First-principles data

SrMnHf₂O₆ in Pmc2₁, #26, double counting: following, kelvin: 600 by PBEsol+DMFT at 600 K, paramagnetic -> E_g (DMFT, paramagnetic) 5.3 eV, max. long-lived local moment m_z (DMFT, PM phase) 4.9 μB, maximum instantaneous local moment along a single axis (DMFT) 4.88 μB
MnB₂O₄ in P2₁, #4, double counting: following, kelvin: 600 by PBEsol+DMFT at 600 K, paramagnetic -> E_g (DMFT, paramagnetic) 5.8 eV, max. long-lived local moment m_z (DMFT, PM phase) 4.9 μB, maximum instantaneous local moment along a single axis (DMFT) 4.89 μB
GaCr(BO₃)₂ in R-3, #148, double counting: following, kelvin: 600 by PBEsol+DMFT at 600 K, paramagnetic -> E_g (DMFT, paramagnetic) 2.7 eV, max. long-lived local moment m_z (DMFT, PM phase) 3.0 μB, maximum instantaneous local moment along a single axis (DMFT) 3.10 μB
La₂NiGaO₆ in C2/m, #12, double counting: following, kelvin: 600 by PBEsol+DMFT at 600 K, paramagnetic -> E_g (DMFT, paramagnetic) 0.0 eV, max. long-lived local moment m_z (DMFT, PM phase) 1.0 μB, maximum instantaneous local moment along a single axis (DMFT) 1.36 μB
4H-SrMnO₃, double counting: following, kelvin: 600 by PBEsol+DMFT at 600 K, paramagnetic -> E_g (DMFT, paramagnetic) 2.2 eV, max. long-lived local moment m_z (DMFT, PM phase) 2.9 μB, maximum instantaneous local moment along a single axis (DMFT) 3.12 μB; vs experiment: SrMnO3 (4H hexagonal perovskite, P63/mmc): band gap 2.5 eV (film, UV-Vis transmission)
Mn₂O₃ in Ia-3, #206, double counting: following, kelvin: 600 by PBEsol+DMFT at 600 K, paramagnetic -> E_g (DMFT, paramagnetic) 0.6 eV, max. long-lived local moment m_z (DMFT, PM phase) 3.9 μB, maximum instantaneous local moment along a single axis (DMFT) 4.01 μB; vs experiment: Mn2O3 (Ia-3): band gap 1.4 eV (film, optical absorptance)
CoSbO₄ in I4₁md, #109, double counting: following, kelvin: 600 by PBEsol+DMFT at 600 K, paramagnetic -> E_g (DMFT, paramagnetic) 2.0 eV, max. long-lived local moment m_z (DMFT, PM phase) 3.7 μB, maximum instantaneous local moment along a single axis (DMFT) 3.75 μB
Sr3Ni2O5 in Immm, double counting: following, kelvin: 600 by PBEsol+DMFT at 600 K, paramagnetic -> E_g (DMFT, paramagnetic) 0.7 eV, max. long-lived local moment m_z (DMFT, PM phase) 1.8 μB, maximum instantaneous local moment along a single axis (DMFT) 1.85 μB